* uranium ruthenium silicide (URu2Si2) (I4/mmm): r2SCAN+rVV10 formation energy -0.81 eV per atom
* Rh3Ag2 intermetallic (R-3m): SevenNet-l3i5 (machine-learned potential) formation energy 0.08 eV per atom
* potassium cerium plutonium oxide (K2CePuO4) (P2/m): r2SCAN+U formation energy -2.89 eV per atom
* Ti2Re intermetallic (P-3m1): rev-vdW-DF2 formation energy -0.30 eV per atom
* Al3O3N (Pnma): r²SCAN formation energy -2.77 eV per atom
* Hf2MoGa5 intermetallic (I4/mmm): r²SCAN formation energy -0.34 eV per atom
* TiRuCl6 (P31m): r2SCAN+U+rVV10 formation energy -1.33 eV per atom
* rubidium cerium gold selenide (RbCeAuSe3) (Cmcm): r2SCAN+rVV10 formation energy -1.39 eV per atom
* C10H10AgClN4O4S (P21212): r2SCAN+rVV10 formation energy -0.03 eV per atom
* Ba5Au2Zn intermetallic (I4/mcm): r²SCAN formation energy -0.44 eV per atom
* Ba3Ga8 intermetallic (Immm): r²SCAN formation energy -0.53 eV per atom
* barium copper oxide (BaCuO2) (P3121): r2SCAN+U formation energy -1.83 eV per atom
* gold zinc tin sulfide (Au2ZnSnS4) (I-42m): HSE06 formation energy -0.30 eV per atom
* Sn4Te4SSe3 (Cm): rVV10 formation energy -0.20 eV per atom
* C5H11F4N2P (P-1): r2SCAN+rVV10 formation energy -0.70 eV per atom
* silver cobalt fluoride (Ag6CoF12) (R-3): r²SCAN formation energy -1.47 eV per atom
* tantalum gold nitride (Ta2Au2N) (P-3m1): r²SCAN formation energy -0.49 eV per atom
* VGaCo2 intermetallic (P4/mmm): SevenNet-l3i5 (machine-learned potential) formation energy -0.19 eV per atom [lab value: VGaCo2 (Fm-3m): formation enthalpy = -113 kJ/mol, or -0.294 eV per atom (at 298 K, by direct synthesis calorimetry)]
* Sc3Sb2Te (P-3m1): vdW-DF3-opt1 (remark: doubtful: it includes the strain energy of another functional's geometry) formation energy -1.10 eV per atom
* barium copper germanide (Ba3Cu3Ge20) (Pm-3n): r²SCAN formation energy -0.19 eV per atom
* Cs2NaMn(CN)6 (P21/c): r²SCAN formation energy -0.21 eV per atom
* C8H11ClN4S (P-1): r2SCAN+rVV10 formation energy -0.08 eV per atom
* rubidium copper magnesium bromide (Rb3CuMg2Br9) (C2/m): r2SCAN+rVV10 formation energy -1.54 eV per atom
* Nb4VC2N3 (P-6m2): HSE06 formation energy -0.85 eV per atom